Computed values

## BaSc2Sn2 (space group I4/mmm)
DFT-r2SCAN results
mass density: 4.93 g/cm^3
energy above the convex hull of competing phases: 88 meV/atom
atomization energy per atom: 4.01 eV per atom
total density of states (TDOS) at EF: 0.20 per eV per atom

## SrCa3Zn2N4 (space group Amm2)
DFT-PBEsol results
remark: doubtful
ε(0): 18

## K3As7 (space group R-3)
r2SCAN+rVV10 results
net magnetic moment μ: 0.0 μB per atom

## TiWN2 (space group R-3m)
SCAN results
DOS within ~0.2 eV of EF: 0.516 states/eV per atom

## ordered Si0.5Ge0.5O2 (space group Cmmm)
MS2 results
average volume per atom: 9 Å^3/atom

## SnO (space group Pmn2_1), nanosheet, 3 layers
PET-OMAD-S+D3(BJ) (machine-learned potential) results
cleavage energy Ecl: 0.6 J/m²

## BaCaMn2O6 (space group C222_1)
DFT-PBEsol results
largest local moment: 2.19 μB
saturation magnetic polarisation Js: 0.00 T
min(E_non-FM) − EFM: -140 meV per magnetic atom

## ordered Rb0.5Na0.5Br (space group R-3m)
DD-RSH-CAM with spin-orbit coupling results
calculated bandgap energy: 7.2 eV

## 2H-BaNiO3
DFT-r2SCAN results
mass density: 6.13 g/cm^3
atomization energy per atom: 5.00 eV per atom

## Cu2BeHfTe4 (space group P-42m)
DFT-r2SCAN results
high-frequency dielectric constant ε∞: 7.72
lowest optical phonon frequency ω_opt(Γ): 65 cm^-1
highest Γ-point phonon frequency including LO–TO splitting: 432 cm^-1
1/ε∞ − 1/ε_0: 0.0122

## CdReCO6 (space group P-1)
DFT-r2SCAN results
ε(0): 5

## LiPd (space group P-6m2), -1.5% biaxial strain in the (10-10) plane
PET-OMAD-S (machine-learned potential) results
average volume per atom: 13 Å^3/atom
observed: unstrained LiPd (P-6m2): volume 13.70 Å³/atom (diffraction)

## Ce2Ru3Pt3B4 (space group P6/mmm)
PET-OMat-S (machine-learned potential) results
heat of formation: -0.5 eV per atom

## CsFeO2 (space group Ima2), transition: Néel
r2SCAN+rVV10 fit to orders results
paramagnetic Curie temperature θp by total-energy mapping of magnetic orders: -2207 K
spin-wave bandwidth from exchange constants fitted to magnetic orderings: 201 meV
magnon speed from a fit to the energies of magnetic configurations: 65.0 km/s

## K2FeTcO6 (space group Fm-3m)
r2SCAN+U results
calculated direct band gap: 1.00 eV

## Sc2AlN3 (space group I4/mmm)
PBEsol on HSE06 bands with spin–orbit coupling results
electron mobility averaged over all directions at 300 K: 432.4 cm² V⁻¹ s⁻¹
ab-plane electron mobility μe at T = 300 K: 611.2 cm² V⁻¹ s⁻¹
μe along c at 300 K: 74.92 cm² V⁻¹ s⁻¹
hole mobility μh at 300 K (averaged over directions): 256.9 cm² V⁻¹ s⁻¹
hole mobility in the ab plane at 300 K: 297.8 cm² V⁻¹ s⁻¹
μh (∥ c, 300 K): 175.3 cm² V⁻¹ s⁻¹

## L12 Fe3Ga (space group Pm-3m), transition: Curie
PBE force theorem, Monte Carlo results
Curie temperature TC from force-theorem exchange parameters: 1351 K
observed: Fe3Ga (Fm-3m): Curie temperature 720 K

## delafossite AgInO2 (space group R-3m), +4.5% biaxial strain in the (0001) plane, other dimensions held
vdW-DF-cx results
calculated bandgap energy: 0.0 eV
observed: unstrained AgInO2 (α, delafossite, R-3m): band gap 1.92 eV

## ZrWTi2Ge4 (space group I-4m2)
DFT-PBEsol results
elastic stiffness c33: 328.3 GPa
elastic stiffness c44: 7.03 GPa
νH: 0.373

## Li4CdN2 (space group Immm)
DFT-r2SCAN results
average volume per atom: 14 Å^3/atom

## Ba2TiO3 (space group Immm)
a learned potential, which relaxed it where DFT didn't results
V (MLIP-relaxed): 17.37 Å^3/atom
ΔEf (MLIP-only relaxation): -2.898 eV per atom
ML-predicted energy above hull at the ML-relaxed geometry: 13 meV/atom

## LuAuSi (space group P-6m2)
DFT-r2SCAN results
mass density: 11.66 g/cm^3
atomization energy per atom: 4.96 eV per atom
total density of states (TDOS) at EF: 0.14 per eV per atom

## CdZn2O3 (space group I-4m2)
PET-OMAD-S (machine-learned potential) results
average volume per atom: 13 Å^3/atom

## Pb2ZrSnO6 (space group P4mm)
SevenNet-l3i5 (machine-learned potential) results
minimum optical phonon frequency ω_min at the Γ point (imaginary modes negative): -56.95 cm^-1